First-principles data

PBEsol gives Ru4FeAl3 intermetallic (space group P4/mmm) (-2.25% axial strain along [001] at fixed cross-section) an avg. NN distance rNN of 2.536 Å, a smallest first-neighbour distance of ruthenium of 2.530 Å and a longest center-to-vertex distance in the Ru coordination polyhedron of 2.953 Å.

r2SCAN gives Ba2InAsO6 (space group Fm-3m) a cell volume per atom of 13.2 Å³/atom.

r2SCAN+rVV10 predicts that Ca2Cu3 intermetallic (space group P-3m1) has an exfoliation energy per unit area of 59.5 meV/Å^2, an energy cost per atom of exfoliating a layer of 173 meV per atom, a N(EF) of the monolayer of 0.61 per eV per atom, a single-layer work function Φ of 2.93 eV and a layer thickness z_max − z_min from atomic coordinates of 4.55 Å.

HSEsol predicts that SrSn3Se4 (space group R3m) (remark: without LO-TO splitting) has an ω_max(Γ) of 172 1/cm.

HLE16 gives Ge5Si7 (space group P2) a calculated width of the largest electronic gap close to EF of 1.148 eV and a calculated E_gap (HOMO-LUMO) of 1.148 eV.

r2SCAN+rVV10 predicts that rubidium sodium yttrium chloride (RbNa2YCl6) (space group R3) has a convex hull distance ΔE_hull of 36 meV per atom, a cohesive energy of 3.93 eV atom⁻¹ and a D_calc of 2.57 g/cm3.

PBEsol predicts that CrFePt2 intermetallic (space group I-4m2) has a frequency of the lowest Γ-point optical mode (negative values denote imaginary frequencies) of 140.0 1/cm.

r2SCAN gives the (110) surface of cesium sodium thallium fluoride (Cs2NaTlF6) (space group Fm-3m) a surface formation energy of 0.39 J/m².

MEAM (force field) gives MnCo7 (space group Fm-3m) (-0.5% biaxial strain in the (110) plane) a strain energy per atom of 0.578 meV per atom and a mean in-plane stress (negative in compression) of -1.670 GPa.

When FeF3 (R-3c) is measured, the bulk modulus is 12 GPa (powder, high-pressure energy-dispersive X-ray diffraction). r2SCAN+U predicts that pyr-FeF3 has a pressure derivative of the band gap of -6.7 meV/GPa, a calculated ∂Eg/∂(ln V) of 0.40 eV, a calculated derivative of the smallest direct gap with respect to ln V of 0.32 eV, a d ln M/d ln V of 0.02 and a hydrostatic bulk modulus of 58.9 GPa.

When SrIr2 (Fd-3m) is measured, the bulk modulus is 148.7 GPa (cubic Laves phase C15 (MgCu2 type)). r2SCAN gives SrIr2 intermetallic (space group Fd-3m) a rate of change of the top mode's frequency with pressure of 3.6 cm-1/GPa, a Grueneisen coefficient of the highest-lying vibrational mode of 3.06, a lowest mode Grüneisen constant from 50 cm-1 upwards of -0.2 and a bulk modulus of 160 GPa.

r2SCAN gives stannite CuZn2InSe4 a NLO coefficient d_powder of 23.5 pm/V, a maximum second-order NLO coefficient d for co-polarized fundamental and SH waves of 32.1 pm/V and a Miller's ratio of 0.065 pm/V.

r2SCAN+rVV10 with HSE06 band edges gives La_Hg in mercury zinc telluride (HgZnTe2) (space group P-4m2) (under the most favorable growth conditions for the defect) a defect formation energy of the +1 charge state for EF at the valence band edge of 1.17 eV, a defect formation energy of the 0 charge state for EF at the valence band edge of 2.13 eV and a defect formation energy of the -1 charge state for EF at the valence band edge of 3.42 eV.

r2SCAN+rVV10 predicts that InAl4Se7 (space group Pmn21) has a convex hull distance ΔE_hull of 82 meV per atom, a cohesive energy of 3.90 eV atom⁻¹ and a D_calc of 3.96 g/cm3.

HSE06 predicts that C6H16Cl4N4Pt (space group P21/c) has a calculated smallest direct gap of 3.14 eV, a calculated band gap including spin-orbit coupling of 3.18 eV and a calculated lowest direct bandgap including spin-orbit interaction of 3.18 eV.

r2SCAN+rVV10 gives non-crystalline 46.8TiO2-16.9Ta2O5-13Y2O3-23.4ZrO2 (mol%) (remark: a learned potential made the glass) a material density of 5.84 g/cm3.

r2SCAN+rVV10 gives In2O3(110) on top of ScAlO3(100) a work of separation of 1.89 J/m², a minimum atom–atom distance between film and substrate of 2.06 Å and an interface dipole (ID) of -0.43 eV.

r2SCAN predicts that Ca2LaMg2 intermetallic (space group Cmcm) has a D_calc of 2.64 g/cm3.

PBEsol gives a (11-20)-oriented Y3Sb2Se surface (space group P-3m1) (d_slab = 8.5 Å) a calculated energy band gap of 0.00 eV.

HSE06 gives Ca on Rb's site in rock-salt RbH (space group Fm-3m) a transition level ε(+/0) measured from the VBM of 3.77 eV and a donor ionization energy (+/0) of 0.13 eV.

TM predicts that the (100) surface of barium magnesium bismuth fluoride (BaMgBiF) (space group P4/nmm) (d_slab = 13.9 Å) has a valence band maximum below the vacuum level of 3.24 eV.

LDA gives magnesium copper zinc oxide (MgCu2Zn2O5) (space group R3m) (in the unit cell of MgCd2Zn2O5) a calculated energy band gap of 0.00 eV.

r2SCAN predicts that FeNi2Au intermetallic (space group I4/mmm) has a CIELAB lightness of 86, a CIELAB a* (+ red, − green) of -1, a CIELAB b* of 2 and a C* (CIELAB color) of 2.

r2SCAN+rVV10 gives Pa-3 RuTe2(110) on Pm-3m Ca3PN(110) a work of separation of 1.19 J/m², a minimum atom–atom distance between film and substrate of 2.12 Å and an interface dipole (ID) of 2.58 eV.

r2SCAN predicts that Ba8RhPt2Ag intermetallic (space group P2/m) has a cell volume per atom of 44.8 Å³/atom.

r2SCAN gives the (10-10) surface of Ti3AgTe6 (space group R-3) (7.6 Å film) a DOS within ~0.2 eV of EF of 0.663 states/eV per atom.

r2SCAN gives barium hafnium vanadium oxide (BaHfV2O8) (space group P-3m1) a bulk modulus K of 71 GPa.

r2SCAN gives TlInSiF6 (space group P3m1) an electron DOS effective mass of 1.8 m0, a conduction-band effective DOS at room temperature of 6e+19 cm⁻³, a gap to the next-higher conduction band of 0.30 eV, an effective hole mass of 3.7 m0, a hole DOS effective mass of 11 m0 and an effective valence band density of states (300 K) of 9.4e+20 cm⁻³.

r2SCAN predicts that Mg4NiZn (space group I4/mcm) has a Ni 3d partial density of states at the Fermi level per eV per Ni atom of 0.40 and a Zn 3d partial density of states at the Fermi level per eV per Zn atom of 0.006.

HSE06 predicts that Hf3SnSe7Te (space group P3m1) (+0.8% equibiaxial strain in (0001)) (remark: doubtful: the average over energy may be far from the value at the Fermi level itself, and can even change the other way) has a DOS within ~0.4 eV of EF of 0.091 states/eV per atom.

r2SCAN predicts that the C_O-C_O complex in bixbyite In2O3 (space group Ia-3) (remark: C_O–C_O(+6) may not be converged; a level of C_O–C_O may be missing) has a transition level ε(6+/4+) measured from the VBM of -0.41 eV.

BLYP predicts that the (010) surface of Sr2InReO6 (space group P21/c) (11.5 Å film) has a valence band maximum below the vacuum level of 3.28 eV.